DFT results

1. Ir$_4$Zr$_3$Ge$_2$Si$_2$ in Immm, #71: r²SCAN calculated bandgap energy 0.0 eV
2. SrGeP2O8 in C2/m, +0.5% uniaxial strain along [010]: RS-DDH calculated bandgap energy 8.2 eV
3. BiSr$_6$O$_8$ in Fm$\bar{3}$m, #225: HSE calculated bandgap energy 0.0 eV
4. CuNb$_4$Sc in P4/mmm, #123, on the lattice of ScZr4Cu: HSE03 calculated bandgap energy 0.0 eV
5. CuHfSc$_2$ in P4/mmm, #123, -0.5% uniaxial strain along [001]: HSE calculated bandgap energy 0.0 eV
6. tolbachite (CuCl$_2$) in C2/m, #12: HSE06+D3 calculated bandgap energy 2.9 eV
7. C$_{17}$H$_{12}$O$_3$S in P2$_1$, #4: r2SCAN+rVV10 calculated bandgap energy 1.1 eV
8. LuSeI in Pmmn, #59: HSE calculated bandgap energy 3.0 eV
9. RuLaSrBaO$_6$ in R3, #146: PBE0 (remark: not the ground state) calculated bandgap energy 3.1 eV
10. MgCu$_2$O$_3$ in Pmmn, #59: HSE calculated bandgap energy 3.6 eV [lab value: band gap = 1.0 eV]
11. ZnSiO$_3$ in Ibam, #72, -1% uniaxial strain along [001]: MS1 calculated bandgap energy 3.9 eV
12. CdNb$_8$ in I4/mmm, #139: HSE calculated bandgap energy 0.0 eV
13. PbAg$_2$STe$_2$ in Cmc2$_1$, #36, on the lattice of Ag2GeSTe2: optB86b-vdW calculated bandgap energy 0.0 eV
14. Sr2P in R-3m: HISS calculated bandgap energy 0.0 eV
15. Ga$_2$Mg$_2$CaN$_4$ in Cm, #8, on the lattice of CaMg2Al2N4: GGA-PBEsol calculated bandgap energy 1.8 eV
16. CuGdBaSe$_2$S in Cmcm, #63: r2SCAN+rVV10 calculated bandgap energy 1.2 eV
17. Mo$_4$Nb$_5$Hf in P4/mmm, #123: r²SCAN calculated bandgap energy 0.0 eV
18. Ba$_8$SbAs$_3$ in Amm2, #38: rVV10 calculated bandgap energy 0.0 eV
19. LuKSe$_2$ in P$\bar{3}$m1, #164, +2% biaxial strain in the (10-10) plane: HSE calculated bandgap energy 2.9 eV
20. Ru3Ga2Al in Cmmm, (010) surface, 6.3 Å film: r²SCAN calculated bandgap energy 0.0 eV
21. In$_5$Cs$_3$Si$_4$O$_{14}$ in P$\bar{6}$m2, #187: r2SCANh calculated bandgap energy 3.0 eV
22. Na4Ni5(PO4)2(P2O7)2 in P21/c: HSE calculated bandgap energy 5.2 eV
23. Ta$_2$Ca$_2$O$_7$ in C2/m, #12: HSE calculated bandgap energy 6.2 eV
24. Na2SeO3 in P21/c: HSE calculated bandgap energy 5.7 eV
25. C$_8$H$_{12}$I$_2$N$_4$Se$_2$ in P$\bar{1}$, #2: HSE calculated bandgap energy 3.0 eV
26. TaCl$_3$ in C2/m, #12: r²SCAN calculated bandgap energy 0.6 eV
27. CuAg$_2$SbSe$_4$ in Pmm2, #25: HSE calculated bandgap energy 0.0 eV
28. AgSbOS in P2$_1$, #4: HSE calculated bandgap energy 1.4 eV
29. Ba4ClF7 in Pm: DD-PBE0 calculated bandgap energy 9.7 eV
30. phase II CsNO$_3$: B3LYP calculated bandgap energy 5.7 eV
31. SO$_3$ in P2$_1$/c, #14: DD-RSH-CAM calculated bandgap energy 10.9 eV
32. Ba2MnH7 in Cm: HSE calculated bandgap energy 2.7 eV